Simulation summary

Calculations on CaSc<sub>2</sub>O<sub>4</sub> (calcium scandium oxide) [Pnma] with r²SCAN yield an atomic volume of 11.7 Å^3/atom. Experimentally, CaSc2O4 (Pnma) has a volume of 12.20 Å³/atom (diffraction). With GGA-PBEsol, we obtain for the Ir-Al compound Ir<sub>7</sub>Al<sub>3</sub> [C2/m] an atomic volume of 13.8 Å^3/atom. Calculations on the sodium lead bismuth sulfide NaPbBiS<sub>3</sub> [P2<sub>1</sub>/m] with r2SCAN+rVV10 yield an atomic volume of 24.5 Å^3/atom. Calculations on As<sub>2</sub>BiCd<sub>2</sub>SbSn<sub>2</sub> [C2] (at 0.5 GPa) with DFT-LDA yield an atomic volume of 30.8 Å^3/atom. With optB88-vdW, we obtain for h-BN [P63/mmc] an atomic volume of 8.9 Å^3/atom. When it is measured, the volume is 9.04 Å³/atom (diffraction). Calculations on Hg<sub>5</sub>Mg<sub>2</sub>S<sub>5</sub>Se<sub>2</sub> [Cm] with r²SCAN yield an atomic volume of 26.0 Å^3/atom. With rVV10, we obtain for Ge2SSe2Te [P3m1] an atomic volume of 24.3 Å^3/atom. With r2SCAN+rVV10, we obtain for S<sub>3</sub>SrTe [P2<sub>1</sub>2<sub>1</sub>2<sub>1</sub>] an atomic volume of 25.0 Å^3/atom. With GGA-PBE, we obtain for cubic Hf3N4 [I-43d] an atomic volume of 10.9 Å^3/atom. Experimentally, it has a volume of 10.75 Å³/atom (diffraction). Calculations on the Li-Cu compound Li<sub>4</sub>Cu<sub>5</sub> [I4/mmm] with GGA-PBEsol yield an atomic volume of 12.1 Å^3/atom. Calculations on Y5As4Se [Immm] with r²SCAN yield an atomic volume of 24.5 Å^3/atom. With r²SCAN, we obtain for ordered LaIn<sub>0.5</sub>Al<sub>2.5</sub> [Amm2] an atomic volume of 23.2 Å^3/atom. With r2SCAN+rVV10, we obtain for Bi2PdHfO6 [Pc] an atomic volume of 14.1 Å^3/atom. With r2SCAN+rVV10, we obtain for the bismuth molybdenum oxide BiMoO<sub>3</sub> [P2<sub>1</sub>/c] an atomic volume of 14.3 Å^3/atom. Calculations on RbLi2CeI6 [R3] with r2SCAN+U yield an atomic volume of 40.3 Å^3/atom. With r2SCAN+rVV10, we obtain for the cesium lithium zirconium selenide CsLiZrSe<sub>3</sub> [P2<sub>1</sub>/m] an atomic volume of 28.4 Å^3/atom. With MS-B86bl, we obtain for KAuCl2 [C2/m] an atomic volume of 43.3 Å^3/atom. Calculations on Br<sub>4</sub>F<sub>2</sub>Hf<sub>3</sub>Mo<sub>4</sub>N<sub>6</sub>S<sub>8</sub>Zr<sub>3</sub> [R3] with r²SCAN yield an atomic volume of 19.2 Å^3/atom. With r²SCAN, we obtain for KAlMo<sub>2</sub>O<sub>8</sub> (potassium aluminium molybdate) [P-3m1] an atomic volume of 15.6 Å^3/atom. With HSE06+D3, we obtain for C<sub>10</sub>H<sub>8</sub>N<sub>2</sub> [P2<sub>1</sub>/c] (at 1.5 GPa) an atomic volume of 9.4 Å^3/atom. Measurements on C10H8N2 (P21/c) at ambient pressure find a volume of 10.67 Å³/atom (100 K, diffraction). Calculations on Mg3RuO6 [R-3] with r²SCAN yield an atomic volume of 10.7 Å^3/atom. With PET-MAD-S 1.6 (machine-learned potential), we obtain for the La-Y-In compound LaY<sub>2</sub>In [P4/mmm] an atomic volume of 31.3 Å^3/atom. With MACE-MPA-0 (machine-learned potential), we obtain for the barium iridium oxide Ba<sub>2</sub>IrO<sub>4</sub> [I4/mmm] (-0.5% uniaxial strain along [110]) an atomic volume of 15.9 Å^3/atom. With r²SCAN, we obtain for the Y-Ru-Ag compound Y<sub>8</sub>RuAg<sub>2</sub> [C2/m] an atomic volume of 27.1 Å^3/atom.